Simulation summary

Task: estimate the r²SCAN result for Cr5Mn [Cmmm] (remark: doubtful).
Answer: magnetic moment per atom 0.15 μB/atom

Task: estimate the r²SCAN result for FeCo5Ni12 [Cmmm].
Answer: magnetic moment per atom 1.14 μB/atom

Task: estimate the r²SCAN result for Zr4PtCu3 [Pmm2].
Answer: magnetic moment per atom 0.00 μB/atom

Task: estimate the GGA-PBEsol result for Co2Pd3Pt4 [C2/m] (same cell size and shape as Co2Pd3Ni4).
Answer: magnetic moment per atom 0.61 μB/atom

Q: What does GGA-PBEsol give for YCr2Si2 [I4/mmm] (biaxial ε_∥ = +1%, (001) plane)?
A: The magnetic moment per atom is 0.00 μB/atom.

Task: estimate the HSEsol result for Mg2Ge3O8 [P4332].
Answer: magnetic moment per atom 0.00 μB/atom

Task: estimate the r²SCAN result for CaCoN3 [C2/m].
Answer: magnetic moment per atom 0.00 μB/atom

Q: What does r²SCAN give for NaMnP [P4/nmm]?
A: The magnetic moment per atom is 0.00 μB/atom.

Q: What does rVV10 give for VMo3Se5Te3 [P3m1]?
A: The magnetic moment per atom is 0.07 μB/atom.

Q: What does r²SCAN give for ScNi9In2 [R-3m]?
A: The magnetic moment per atom is 0.26 μB/atom.

Q: What does r²SCAN give for La5Al2Sn [I4/mcm]?
A: The magnetic moment per atom is 0.02 μB/atom.

Q: What does r2SCAN+U give for LuCrO2 [P2/c]?
A: The magnetic moment per atom is 0.00 μB/atom.

Task: estimate the r2SCAN+U result for TiTa2O3 [P4/mmm].
Answer: magnetic moment per atom 0.00 μB/atom

Task: estimate the TPSS result for CrFe2Ga [F-43m] (remark: doubtful).
Answer: magnetic moment per atom 0.50 μB/atom
When CrFe2Ga (L2_1, Fm-3m) is measured, the saturation moment per atom is 0.65 μB.

Task: estimate the r²SCAN result for Nb4Ni5Sn5 [I-4].
Answer: magnetic moment per atom 0.00 μB/atom

Task: estimate the r²SCAN result for Ta2Co2Au [P4/mbm].
Answer: magnetic moment per atom 0.00 μB/atom

Q: What does LDA (VWN) give for Co2AuSn [P4/mmm] (biaxial ε_∥ = +1%, (100) plane)?
A: The magnetic moment per atom is 0.29 μB/atom.

Task: estimate the r2SCAN+U result for Bi2CuO4 (copper bismuthate) [I4/mmm].
Answer: magnetic moment per atom 0.00 μB/atom

Q: What does SCAN give for Hf2TiVO8 [Pmm2] (at 1.5 GPa)?
A: The magnetic moment per atom is 0.08 μB/atom.

Q: What does LDA (VWN) give for YCo4Ga [F-43m]?
A: The magnetic moment per atom is 0.69 μB/atom.
Experimentally, YCo4Ga (alloy, P6/mmm) has a saturation moment per atom of 0.7167 μB (4 K, magnetisation to 9 T).

Q: What does r²SCAN give for L12 FePd3 [Pm-3m]?
A: The magnetic moment per atom is 1.11 μB/atom.
Experiment gives FePd3 (Pm-3m) a saturation moment per atom of 0.975 μB (Cu3Au type (L1_2)).

Q: What does r²SCAN give for Ti5CoNi4 [P4/mmm]?
A: The magnetic moment per atom is 0.11 μB/atom.

Q: What does r²SCAN give for ordered ZnSe0.75S0.25 [R3m]?
A: The magnetic moment per atom is 0.00 μB/atom.

Task: estimate the r2SCAN+U result for Ag2Ni2O5 [Fmmm].
Answer: magnetic moment per atom 0.00 μB/atom